Computed values

formula & symmetry & case & theory & result & measured \\
\hline
tetragonal Tm2AgGe2 & P4/mbm, #127 & - & a learned potential, quasi-harmonic to first order, at constant pressure, on a structure that the potential relaxed and DFT didn't & Cp at room temperature (MLIP) 123.5 J/(mol K) & - \\
trigonal BaAg2S2 & P-3m1, #164 & element: Ba & PBEsol, harmonic, at constant volume & PBEsol harmonic phonon heat capacity CV at 298 K 119.5 J/(mol K) & - \\
tetragonal KNi2Se2 & I4/mmm, #139 & - & PBEsol with the coupling to phonons & γ 21.79 mJ/(mol K²) & Sommerfeld coefficient 44 mJ/(mol K²) (with a mass enhanced only at low temperatures, from 2 to 10 K, by heat capacity, on a powder) \\
delafossite copper indium oxide (CuInO2) & - & - & DFT (PBE) & lowest optical phonon frequency at Γ (imaginary shown as negative) 122.0 1/cm; orientation-averaged linear thermal expansion coefficient αL(300 K) 5.444 ppm/K; α⊥c(300 K) 6.206 ppm/K; c-axis coefficient of thermal expansion (CTE) at room temperature 3.919 ppm/K; Grüneisen coefficient at a temperature of 300 K 0.777; constant-pressure heat capacity at room temperature 82.28 J/(mol K) & - \\